First-principles data

When tetragonal intermetallic Zr2AgAl in No. 123 is calculated with DFT-r2SCAN, the shortest Zr–Al distance is 2.96 Å and the shortest Zr–Ag distance is 3.03 Å.
We ran r2SCAN+rVV10 on CoAg5 in Cmmm (remark: not the ground state; doubtful: it includes the strain energy of another functional's geometry) and found that its E_form is 0.18 eV/atom.
We ran rVV10 on BiSeI in Pnma and found that its volume is 34.3 Å^3/atom. Measurements on BiSeI (Pnma) find a volume of 32.34 Å³/atom (293 K, diffraction).
When cubic intermetallic TiCoIr6 in No. 225 is calculated with DFT-r2SCAN, the volume is 13.9 Å^3/atom.